{"compound": "hexagonal LaLiGa", "space_group": "P6_3/mmc", "method": "r2SCAN", "enthalpy of formation [eV/atom]": -0.4}
{"compound": "wurtzite ZnTe", "system": "tellurium on the zinc site (Te_Zn)", "method": "DD-RSH-CAM", "(−/2−) CTL above the VBM [eV]": 1.76, "(−/2−) CTL below the CBM [eV]": 1.07}
{"compound": "tetragonal Tb2MnVO8", "space_group": "I-4m2", "method": "r2SCAN", "remark": "4f moments left out; the magnetic order is undecided", "net magnetization [μB/atom]": 0.2}
{"compound": "amorphous SiAlLaOxNy (Si:Al:La = 76:18:6, O:N = 62:38)", "method": "r2SCAN+rVV10", "remark": "a learned potential made the glass", "material density [g cm⁻³]": 3.011, "elastic modulus (E) [GPa]": 133.673, "⟨CN_cation⟩": 4.197, "mean bond length [Å]": 1.794, "energy of formation [eV/atom]": -2.238}
{"compound": "rhombohedral PtAg4", "space_group": "R-3m", "method": "r2SCAN", "N(EF) [per eV per atom]": 0.31}
{"compound": "tetragonal CeRu2Si2", "space_group": "I4/mmm", "method": "AM05", "single-crystal elastic constant C33 [GPa]": 247, "single-crystal elastic constant C44 [GPa]": 76.6, "single-crystal elastic constant C66 [GPa]": 123, "observed": "C33 121.5 GPa (tetragonal ThCr2Si2-type, 300 K, elastic constants reported in earlier work)"}
{"compound": "amorphous AlLaHfOxNy (Al:La:Hf = 36:33:31, O:N = 74:26)", "method": "r2SCAN+rVV10", "remark": "a learned potential made the glass", "material density [g cm⁻³]": 6.423, "elastic modulus (E) [GPa]": 114.239, "⟨CN_cation⟩": 5.430, "mean bond length [Å]": 2.194, "energy of formation [eV/atom]": -3.002}
{"compound": "Mg4PdAg2", "space_group": "R-3m", "method": "r2SCAN", "shear modulus [GPa]": 28.2, "elastic modulus (E) [GPa]": 73.6, "Poisson's ratio": 0.31, "D_calc [g cm⁻³]": 5.20, "bulk modulus under hydrostatic loading [GPa]": 63.5, "elastic anisotropy index Aᵁ": 0.03}
{"compound": "tetragonal HfTi2Pd4Sb4", "space_group": "I-42m", "method": "r2SCAN + SOC", "remark": "The undoped crystal's own electrons and holes change the coefficient by 10 μV/K or more up to 10¹⁸ per cm³ at 600 K and up to 10¹⁹ at 900 K, and the second set's often at heavier doping and lower temperature too. Those values hang on the gap, and on giving electrons and holes the same relaxation time", "undoped Seebeck coefficient α at 600 K (scattering rate ∝ DOS) [μV/K]": 123, "undoped Seebeck coefficient α at 900 K (scattering rate ∝ DOS) [μV/K]": 63}
{"compound": "amorphous Si60Na26Ti14 oxide", "method": "r2SCAN", "remark": "a learned potential made the glass", "total dielectric constant (electronic + ionic)": 6.405}
{"compound": "rhombohedral Pb2GeCl6", "space_group": "R-3m", "method": "rVV10", "lowest optical phonon frequency at Γ (imaginary shown as negative) [cm^-1]": -75.93}
{"compound": "monoclinic KRaSiO3(OH)", "space_group": "P2_1", "method": "r2SCAN", "m*_DOS (electrons) [m_0]": 0.43, "CB effective density of states at room temperature [cm⁻³]": 7e+18, "energy separation to the next conduction band [eV]": 1.53, "hole eff. mass [m_0]": 6.5, "effective hole mass for density of states calculations [m_0]": 10, "Nv at room temperature [cm⁻³]": 8.2e+20}
{"compound": "eight-layer shifted hexagonal perovskite Ba8CoNb6O24", "method": "r2SCAN+U", "average electron effective mass [m_0]": 1.70}
{"compound": "BaSn2O3", "space_group": "Imma", "system": "electrons", "method": "HSE06 + SOC", "maximum power factor divided by relaxation time at room temperature [×10¹⁰ W/(m K² s)]": 7.9, "maximum power factor divided by relaxation time at 600 K [×10¹⁰ W/(m K² s)]": 20, "maximum power factor divided by relaxation time at 900 K [×10¹⁰ W/(m K² s)]": 33}
{"compound": "Ta2Ni/β-Ga2O3 (100) stack", "method": "r2SCAN with HSE06 band edges", "remark": "this method failed its lab check", "n-type barrier height [eV]": 0.42, "p-type barrier height [eV]": 3.77}
{"compound": "amorphous Ni35Zr65", "method": "r2SCAN", "remark": "a learned potential made the glass", "material density [g cm⁻³]": 7.15}
{"compound": "triclinic MnC6O6N2H6S2F6", "space_group": "P-1", "method": "r2SCAN+U+rVV10", "Mn 3d PDOS per atom integrated over occupied states": 5.1, "mean energy of the filled manganese 3d states measured from the valence band edge [eV]": -1.86, "C 2p PDOS per atom integrated over occupied states": 2.3, "mean energy of the filled carbon 2p states measured from the valence band edge [eV]": -5.62, "O 2p PDOS per atom integrated over occupied states": 4.9, "mean energy of the filled oxygen 2p states measured from the valence band edge [eV]": -3.70}
{"compound": "Rb4NaVWO4F8", "space_group": "Pmm2", "system": "no spin", "method": "r2SCAN+rVV10", "D_calc [g cm⁻³]": 4.49, "crystal binding energy relative to isolated atoms [eV/atom]": 4.83}
{"compound": "monoclinic YAlSe3", "space_group": "Pm", "method": "r2SCAN+rVV10", "bulk modulus B [GPa]": 33}
{"compound": "NaLaSe2", "space_group": "R-3m", "method": "r2SCAN+rVV10", "in-plane (ab) hole effective mass [m_0]": 2.0, "hole effective mass along [001] [m_0]": 0.82}
{"compound": "rhombohedral ordered Mg0.4Cd0.6S0.8Te0.2", "space_group": "R3m", "method": "LDA", "remark": "doubtful: it includes the strain energy of another functional's geometry", "enthalpy of formation [eV/atom]": -0.8}
{"compound": "trigonal Ca9Sn3O2", "space_group": "P-3m1", "method": "r2SCAN", "net magnetization [μB/atom]": 0.0}
{"compound": "orthorhombic Cs2RhOCl5", "space_group": "Cmcm", "method": "r2SCAN+rVV10", "NN Rh–O separation [Å]": 1.76, "NN Rh–Cl separation [Å]": 2.35, "NN Cs–Cl separation [Å]": 3.46}
{"compound": "trigonal NaLiZrF6", "space_group": "P312", "method": "PBEsol", "static relative permittivity": 7}
{"compound": "tetragonal CuMnSbO6", "space_group": "P4_2nm", "system": "(100) surface, top layer 3 O, then CuMnSb, pattern: 1 of 2 that end so", "method": "r2SCAN+U", "atom-projected moment m of the Mn atoms closest to the surface [μ_B]": 2.56, "atom-projected moment m of the Cu atoms closest to the surface [μ_B]": 0.05}
{"compound": "cubic NiCd", "space_group": "Fd-3m", "method": "r2SCAN", "elastic tensor component C11 [GPa]": 172, "elastic tensor component C12 [GPa]": 73.4, "elastic tensor component C44 [GPa]": 38.0}
{"compound": "monoclinic ordered Mg0.5Cd0.5Te0.75Se0.25", "space_group": "Cm", "method": "r2SCAN+rVV10", "volume [Å3/atom]": 32}
{"compound": "Li2Pt(IO3)6", "space_group": "P3", "system": "Li vacancy, site 1b at 1/3 2/3 0.45", "method": "r2SCAN with HSE06 band edges", "remark": "further charges may be stable", "(0/−) CTL above the VBM [eV]": 0.65, "(0/−) CTL below the CBM [eV]": 2.89}
{"compound": "Pmmn Ag3Sn(100) on Fm-3m CoSi2(110)", "method": "r2SCAN+rVV10", "work of separation [J/m2]": 2.23, "minimum distance across the interface d_min [Å]": 2.47, "contact potential [eV]": -0.552}
{"compound": "tetragonal ScNbMnFe", "space_group": "P4_2/mmc", "method": "r2SCAN", "electronic DOS in a window of about ±0.4 eV centered on the Fermi energy [states/eV per atom]": 0.939, "spin polarization near EF [%]": -27.30, "highest spin magnetic moment among all atomic sites [μ_B]": 2.390, "energy per atom referenced to the F-43m atomic arrangement [meV per atom]": 0.000}
{"compound": "rhombohedral Ga3Al2N2As3", "space_group": "R3m", "method": "PET-OMAD-S (machine-learned potential)", "bulk modulus B [GPa]": 91}
{"compound": "monoclinic K3YBi2Se6", "space_group": "C2/m", "method": "r2SCAN+rVV10 shifted to the HSE06 gap", "calculated absorption threshold measured from the band-gap energy [eV]": 0.45, "direct absorption onset at α = 10 μm⁻¹ [eV]": 3.01, "direct-transition absorption coefficient α(589 nm) [per μm]": 0.00, "ideal solar conversion efficiency of a 0.5 micron thick PV cell without phonon-assisted absorption [%]": 5.0}